Computed values

BaAu2SnSi (space group P4/nmm) by r2SCAN → unscreened plasma energy of free electrons 5.27 eV, least unscreened plasma energy over polarisations 4.55 eV, lowest plasmon 11.85 eV, plasmonic quality −ε1/ε2 at 633 nm 0.14, sunlight absorbed by an opaque piece 40 %, daylight through a 10 nm film 32 %
monoclinic IrPtCa2O6 (space group C2/m, no. 12) by r2SCAN → bulk over shear modulus 2.37, longitudinal sound speed 5.76 km/s, transverse sound speed 2.99 km/s, mean sound speed 3.35 km/s, Debye temperature 444 K, minimum lattice thermal conductivity 1.3 W/(m K); vs measured: CaIr0.5Pt0.5O3 (alloy, Cmcm): Debye temperature = 385 K (calorimetric, Cp/T against T^2 below 14 K)
rhombohedral GeSb3Se6 (space group R3, no. 146) by r2SCAN → volume 31.8 Å³/atom
tetragonal Ga2In2Au (space group P4/mbm, no. 127) by r2SCAN → quadrupole coupling size (Ga) 30.3 MHz, highest NQR line (Ga) 15.3 MHz
triclinic NaFe2(SO3)2(OH)·H2O (space group P-1, no. 2) by r²SCAN+U+rVV10 → electron mass within layers 3.5 m_e, electron density of states mass 6.2 m_e, effective density of conduction states at 300 K 3.9e+20 per cm³, distance to the next conduction band of its spin 0.11 eV, distance to the conduction bottom of the other spin 0.40 eV, hole mass 26 m_e
tetragonal InPt2Zr2 (space group P4/mbm, no. 127) by r2SCAN → energy of formation -1.05 eV/atom
rhombohedral Sn2Ge4Te7 (space group R-3m, no. 166) by r²SCAN+rVV10 → nearest neighbours (Ge–Te) 2.79 Å, nearest neighbours (Sn–Te) 2.99 Å
tetragonal Rh4NiSr2As3 (space group P-4m2, no. 115) by r2SCAN → quadrupole coupling size (Ni) 9.84 MHz, highest NQR line (Ni) 4.92 MHz
F-43m YNiSb(110) grown on Pnma YF3(010) by r²SCAN+rVV10 → work of separation 0.886 J/m², shortest distance across 2.29 Å, interface dipole 0.846 eV
monoclinic MgCuNa2F6 (space group P21/c, no. 14) by r²SCAN+U → field gradient Vzz (Na) -0.60 ×10²¹ V/m², field gradient's asymmetry (Na) 0.42, quadrupole coupling size (Na) 1.51 MHz, highest NQR line (Na) 0.778 MHz, field gradient Vzz (Cu) 30.3 ×10²¹ V/m², field gradient's asymmetry (Cu) 0.03
antiperovskite InMn3N (space group Pm-3m, no. 221) by r2SCAN → shear modulus 62.7 GPa, Young's modulus 156 GPa, Poisson ratio 0.25, density 7.09 g/cm³, hydrostatic bulk modulus 103 GPa, universal anisotropy index 0.00
Pt2Pd2Ni2AlGa (space group Pmmm), 2 + 2 superlattice by HISS → largest spin moment on one atom 0.936 μB
C11H17ClPd (space group P-1) by r²SCAN+rVV10 shifted to the HSE06 gap → onset of direct absorption at 1 per μm 4.28 eV, theoretical onset above band gap 0.03 eV, onset of direct absorption at 10 per μm 4.30 eV, direct absorption at 589 nm 0.00 per μm, efficiency of an ideal solar cell 0.5 μm thick by direct absorption 0.0 %
monoclinic TiCu2Te3 (space group C2/m, no. 12), Ti self-interstitial, at the chemical potential limit most favorable to the defect by r²SCAN with HSE06 band edges (remark: further charges may be stable) → formation energy with Fermi level at valence band top (charge +3) 0.86 eV, formation energy with Fermi level at valence band top (charge +2) 0.68 eV, formation energy with Fermi level at valence band top (charge +1) 0.81 eV, formation energy with Fermi level at valence band top (charge 0) 1.07 eV
P63/mmc SrAgP(10-12) grown on P-4m2 Si3Ge(210) [diamond structure (310)] by r²SCAN+rVV10 with HSE06 band edges → valence offset (film less substrate) 0.237 eV, conduction offset (film less substrate) 0.355 eV
KPrGeS4 (space group P21) by r²SCAN+rVV10 → hole mass (along b) 0.31 m_e, hole mass (at 5° from a) 4.4 m_e, hole mass (at 5° from the normal to the ab plane) 21 m_e